Computed values

r2SCAN meta-GGA run on Sn3Ge2 [F222], Sb substituting for Sn (site 2 of 3), 1 in 18 finished: unit cell dimension a = 6.238 angstrom, cell parameter along the b axis = 6.239 angstrom, cell length c = 31.24 angstrom, doped-site bond distance d_avg, averaged over the 4 nearest neighbours = 2.785 angstrom, per-atom volume change ΔV/V0 = 1.033 %
r2SCAN+rVV10 run on Cs2VAs2 [#72] finished: total magnetic moment per atom = 0.00 μ_B/atom
HSE06 + SOC run on In0.875Al0.0625Ga0.0625As/GaSb heterojunction, coherently strained to (001)-oriented GaSb finished: ΔEc (GaSb relative to In0.875Al0.0625Ga0.0625As) = 0.810 eV, ΔEv (In0.875Al0.0625Ga0.0625As relative to GaSb) = -0.553 eV, theoretical energy gap of In0.875Al0.0625Ga0.0625As = 0.332 eV, theoretical energy gap of GaSb = 0.589 eV
r2SCAN meta-GGA run on Sr2ZnPtO6 [#14] finished: magnetisation μ0M = 0.19 T, spin polarization P at the Fermi energy = -99 %
r2SCAN with HSE06 band edges run on Sc2(SeO3)2(SeO4) [#14], Cl on the O site (Cl_{O}), Wyckoff position 4e at (0.23, 0.53, 0.48), chemical potentials fixed by the host's decomposition products finished: defect formation enthalpy with the Fermi energy at midgap = 2.44 eV
r2SCAN+rVV10 run on (C10H10N2I)(PF6) [C2/m] finished: formation energy per atom = -0.70 eV per atom
r2SCAN meta-GGA run on Gd3MnGaS7 [#173] finished: m*_DOS (electrons) = 7.5 m_e, effective density of states in the conduction band at 300 K = 5.1e+20 cm^-3, splitting between the lowest CB and the next like-spin CB = 0.00 eV, hole effective mass mh* = 4.8 m_e, density of states effective mass of holes = 5.8 m_e, VB effective density of states at 300 K = 3.5e+20 cm^-3
HSE06 hybrid DFT run on AlH3 [Cmcm], neutral H vacancy (site 2 of 4), 72-atom cell finished: theoretical maximum bandgap in the neighbourhood of the Fermi energy = 1.723 eV, theoretical E_LUMO − E_HOMO = 1.579 eV, net spin magnetic moment per cell = 1 μ_B, largest local spin magnetic moment μ_spin = 0.035 μ_B; vs observed: undoped AlH3 (R-3c): optical gap 3.72 eV (powder, UV-vis diffuse reflectance absorption edge)
r2SCAN meta-GGA run on MgAu2Zn4 [#166] finished: ε2^inter(3 eV) = 12, ε2^inter(5 eV) = 3.4
r2SCAN meta-GGA run on CaB2C2 [#140], neutral B monovacancy (V_{B}), B-rich regime finished: energy of formation = 4.80 eV
HSE06+D3(BJ) run on NOF [P212121], at 3 GPa (remark: doubtful: the cells may differ in a second way, such as a distortion that only some of them made, so their differences needn't come from the stated change) finished: theoretical Eg^dir = 4.378 eV
r2SCAN+rVV10 run on GdTmAg2Te4 [#35] finished: electron effective mass along the c axis = 0.50 m_e, electron effective mass along b = 0.55 m_e, me*[100] = 2.1 m_e
HSE06+D3 run on bismuth telluride (Bi2Te3) [#62], ultrathin sheet, 1-layer finished: theoretical bandgap energy = 1.54 eV; vs observed: Bi2Te3 (R-3m): band gap 0.1 eV (film, 2 layers, Scanning tunnelling spectroscopy)
r2SCAN+rVV10 run on tetragonal LaOBr(001)/tetragonal WSi2(101) (remark: this method missed its lab check) finished: out-of-plane static εr of the film = 11.1
HSE06 hybrid DFT run on La3AlO6 [#36] finished: formation energy per atom = -3.47 eV per atom
r2SCAN+rVV10 with HSE06 band edges run on rhombohedral Sr3P2O8(0001)/cubic Li3Sb(111) finished: ΔEv (Sr3P2O8 relative to Li3Sb) = -5.06 eV, ΔEc (Sr3P2O8 relative to Li3Sb) = 1.45 eV